Simulation summary

Crystal & Symmetry & Case & Method & Cell volume per atom [Å³/atom] & measured \\
\hline
Sn$_5$C$_4$O & Immm & -3% biaxial strain parallel to (001) & DFT-r2SCAN & 13.3 & - \\
AlB2-type NbB$_2$ & - & +3.6% biaxial strain parallel to (10$\bar{1}$0) & MACE-MPA-0 (machine-learned potential) & 10.0 & - \\
α-tetrathiafulvalene (C$_6$H$_4$S$_4$) & P2$_1$/c & - & r2SCAN+D3(BJ) & 13.6 & volume 13.85 Å³/atom (98 K, diffraction) \\
MoIr$_2$Zn$_2$ & Cmmm & - & DFT-r2SCAN & 14.8 & - \\
Sn$_4$SbSe$_3$ & I4/mmm & - & r2SCAN+rVV10 & 27.2 & - \\
Pb$_3$Zn$_2$S$_2$Te$_3$ & Imm2 & - & PET-OMat-S (machine-learned potential) & 35.0 & - \\
SrBiAgSe3 & Cmcm & - & DFT-PBEsol & 25.4 & - \\
ZnAl$_2$GeO$_6$ & R3 & - & MACE-MPA-0 (machine-learned potential) & 9.4 & - \\
SrLa2Sc2O7 & I4/mmm & - & DFT-r2SCAN & 14.2 & - \\
LaNi2Au3 & P6/mmm & - & DFT-r2SCAN & 18.1 & - \\
MgCu2Se2 & R-3m & - & DFT-HSE06 & 18.2 & - \\
CaSn$_2$ & R$\bar{3}$m & - & DFT-r2SCAN & 31.6 & - \\
LaPtGa2 & Cmcm & - & DFT-r2SCAN & 21.3 & - \\
pyrophanite (MnTiO3) & R-3 & - & SCAN & 10.7 & volume 10.89 Å³/atom (diffraction) \\
Zr$_2$As & I4/mmm & at 16 gigapascals & DFT-r2SCAN & 17.8 & - \\
YLuCd$_2$P$_2$O$_2$ & P2/m & - & DFT-r2SCAN & 18.1 & - \\
VPt & Pm$\bar{3}$m & - & DFT-PBEsol & 14.6 & VPt (P4/mmm): volume 14.08 Å³/atom (diffraction) \\
Ba$_2$Ag & R$\bar{3}$m & - & r2SCAN+rVV10 & 49.5 & - \\
Sr6Ga5 & Immm & - & DFT-r2SCAN & 32.0 & - \\
Mg$_4$AuGa & I422 & - & DFT-HSE06 & 20.3 & - \\
LiPu$_2$F$_8$ & C2/m & - & DFT-r2SCAN & 13.2 & - \\
RaNiH$_6$ & R$\bar{3}$m & - & DFT-r2SCAN & 11.9 & - \\
C6H3OP & Pnma & - & r2SCAN+rVV10 & 13.5 & volume 14.24 Å³/atom (100 K, diffraction) \\
AsP & P-3m1 & at 4 GPa & r2SCAN+D4 & 19.8 & - \\